DFT results

orthorhombic GaAu (space group Pnma) by DFT-r2SCAN => bulk modulus 100 GPa
dhcp La by PBE+D3 => bulk modulus 26 GPa [experiment: bulk modulus 24.5 GPa]
monoclinic IrAgS2 (space group P21/m) by DFT-r2SCAN => bulk modulus 109 GPa
tetragonal AuCuPt4 (space group P4/mmm) by DFT-r2SCAN => bulk modulus 228 GPa
tetragonal Cu2BaO4 (space group I41/a) by DFT-r2SCAN => bulk modulus 115 GPa
trigonal ZnY6Si2S14 (space group P3) by DFT-r2SCAN => bulk modulus 71 GPa
cubic Al2La6C (space group Fm-3m) by DFT-r2SCAN => bulk modulus 40 GPa
trigonal NbGa2Ba3O9 (space group P-3m1) by DFT-r2SCAN => bulk modulus 160 GPa
Li2CdO2 (space group P-3m1) by DFT-r2SCAN => bulk modulus 111 GPa
triclinic TeSe3O (space group P1) by r²SCAN+D4 => bulk modulus 13 GPa
Hf3Rh4Al8 (space group Fm-3m) by DFT-r2SCAN => bulk modulus 165 GPa
cubic PdTe2 (space group Pa-3) by DFT-r2SCAN => bulk modulus 76 GPa [experiment: PdTe2 (trigonal layered CdI2-type, P-3m1): bulk modulus 62.9 GPa (powder, 300 K, high-pressure XRD)]